Simulation summary

Compound & Symmetry & Case & Method & Result & experiment \\
\hline
Sc₆Rh₅Al & Immm & - & r2SCAN meta-GGA & interband ε2 (3 eV) 8.8; interband ε2 (5 eV) 12 & - \\
KPdUSe3 & Cmcm & - & r2SCAN+rVV10 & band centre from the valence band top (filled shells, U 5f) -1.00 eV; electrons per atom (filled shells, Se 4p) 4.4; band centre from the valence band top (filled shells, Se 4p) -3.00 eV & - \\
Li₂RhGa & F4̄3m & under biaxial strain of -1.2% in the (001) plane & MACE-MPA-0 (machine-learned potential) & volume 13.4 Å³ per atom & unstrained Li2RhGa (F-43m): volume = 13.72 Å³/atom (diffraction) \\
NbTi5Si6 & Immm & neutral Nb-on-Ti antisite (site 1 of 3), 24-atom cell, from the pure elements & DFT (PBEsol) & formation energy 0.38 eV & - \\